Within PBEsol ΔSCF, scaled to measurement, CaNaPO4 in Pnma is found to have an estimated energy of Ce³⁺'s lowest 4f-5d absorption of 3.63 eV.

LaOI in I4/mmm was studied in PBEsol ΔSCF, scaled to measurement, where its estimated energy of Ce³⁺'s lowest 4f-5d absorption equals 3.30 eV.

CaGdLuO4 in Imma was studied in PBEsol ΔSCF, scaled to measurement, where its estimated energy of Ce³⁺'s lowest 4f-5d absorption equals 2.72 eV.

RbLuO2 in R-3m was studied in PBEsol ΔSCF, scaled to measurement, where its estimated energy of Ce³⁺'s lowest 4f-5d absorption equals 2.24 eV.

Within r2SCAN+U ΔSCF, scaled to measurement, Ba2Mg2P2O11Se in P21/c is found to have an estimated energy of Ce³⁺'s lowest 4f-5d absorption of 4.24 eV.

Within PBEsol ΔSCF, scaled to measurement, Be2La2O5 in C2/c is found to have an estimated energy of Ce³⁺'s lowest 4f-5d absorption of 3.61 eV.

BaGaF5 in P212121 was studied in r2SCAN+U ΔSCF, scaled to measurement, where its estimated energy of Ce³⁺'s lowest 4f-5d absorption equals 4.93 eV.